First-principles data

formula  space group  case  expt.  functional  remark  result
Sr2MgReO6  I4/m, No. 87  -  Sr2MgReO6 (I4/mmm): volume = 12.30 Å³/atom (diffraction)  PBE  -  volume per atom 12.6 Å³ per atom
Zr2FeCo3Si4  P-4m2  -  -  r2SCAN  -  bulk modulus B_0 198 GPa
Rb2AgFeCl6  P-3m1, No. 164  -  -  r2SCAN+U+rVV10  -  volumetric mass density 3.39 g/cm3; energy relative to competing phases 33 meV per atom
HfWSi  P3m1  -  -  PBEsol  -  softest optical mode frequency at q = 0 (negative if unstable) 110.6 cm^-1
Sc3InB  Pm-3m, No. 221  on the lattice of Sc3InN  -  PBEsol  -  average nearest-neighbour interatomic distance 2.391 Å; average distance from the B site to its 6 nearest neighbors 2.208 Å
Mg2Pt2Sn  P3m1, No. 156  -  -  PBE  -  net magnetic moment μ 0.00 μB/atom
YScGa2N4  P4mm, No. 99  -  -  PBEsol  doubtful  hole conductivity effective mass (directional harmonic mean) 0.387 m₀
Lu2TaO5(OH)  Pc, No. 7  -  -  HSE06  -  calculated E_g (direct) 5.99 eV; volumetric mass density 9.03 g/cm3
AcBiI  Cmcm, No. 63  -  -  r2SCAN+rVV10  -  volumetric mass density 7.99 g/cm3; energy relative to competing phases 29 meV per atom; cohesive energy (E_coh) 3.98 eV/atom; density of states at the Fermi level 0.12 per eV per atom
Cs2AgBiF6  Fm-3m, No. 225  -  -  r2SCAN  -  ΔE_f -2.48 eV/atom
MgIrSb  F-43m, No. 216  -  -  r2SCAN  -  volume per atom 20.0 Å³ per atom
Ti2SnSb3  Fmm2, No. 42  -  -  r2SCAN, for the best-conducting or the mean polarisation  -  lowest plasmon energy for the most conductive or the average polarisation 17.01 eV
ScTaO4  Cmmm, No. 65  -  -  PBEsol  -  ⟨ε_∞⟩ 5.354; directionally averaged long-wavelength refractive index 2.314
NiCuZn2  I4/mmm, No. 139  -  -  r2SCAN  -  ΔE_f -0.17 eV/atom
L12 ScPt3  Pm-3m, No. 221  -  -  r2SCAN  without LO-TO splitting  ω_max(Γ) 227 cm^-1
La2ZnSnO6  R-3  -  -  r2SCAN  -  electronic contribution to the dielectric constant from r2SCAN 4.57
GeBiInTe4  -  sheet, -1% biaxial strain in its plane  -  LDA  -  calculated E_g (direct) 0.645 eV
B2H2S3  P1, No. 1  -  -  a learned potential, which relaxed it where DFT didn't  -  MLIP equilibrium volume V_0 17.32 Å³ per atom; formation energy after relaxation with a machine-learned potential only -0.277 eV/atom; energy above hull (E_hull) from relaxation with only a machine learning interatomic potential 151 meV per atom
AgCdSb2O7  Imma, No. 74  -  -  r2SCAN  -  volumetric mass density 6.97 g/cm3; energy relative to competing phases 23 meV per atom; cohesive energy (E_coh) 3.90 eV/atom
CdHgZnTe3  P3m1, No. 156  -  -  PET-OMAD-S (machine-learned potential)  -  single-crystal elastic constant C44 13.31 GPa; Hill-averaged Poisson ratio 0.342; polycrystalline longitudinal sound velocity 3.107 km s⁻¹; transverse elastic wave velocity in the polycrystal 1.524 km s⁻¹; elastic Debye temperature θ_D 160.1 K
YCuOSe  R-3m  -  -  an optimally tuned hybrid (PBE-based, with a spin-orbit correction)  -  calculated difference between the minimum direct gap and the fundamental gap with the optimally tuned hybrid functional 0.07 eV
L12 ScAl3 (111) surface  -  7.1 Å film  -  r2SCAN  -  calculated band-gap energy 0.00 eV
sylvite (KCl)  -  -  volume = 31.08 Å³/atom (298 K, diffraction)  PBE  -  volume per atom 32.8 Å³ per atom
PbSiC2  P3m1, No. 156  -  -  PBE  -  volume per atom 14.3 Å³ per atom